orthorhombic YC$_{2}$ (yttrium dicarbide) [Fmmm, no. 69] by HSE06 hybrid DFT => volume per atom 13.8 Å3/atom [experimental value: YC2 (I4/mmm): volume 13.95 Å³/atom (diffraction)]
rhombohedral LiZn$_{7}$Ni$_{8}$O$_{16}$ [R-3m, no. 166] by r²SCAN+U => volume per atom 9.3 Å3/atom
orthorhombic NbOF$_{3}$ (niobium oxytrifluoride) [Immm, no. 71] by r²SCAN+rVV10 => volume per atom 12.6 Å3/atom
rhombohedral MoO$_{3}$ (molybdic oxide) [R3, no. 146] by r2SCAN meta-GGA => volume per atom 13.5 Å3/atom [experimental value: MoO3 (Pnma): volume 12.68 Å³/atom (293 K, diffraction)]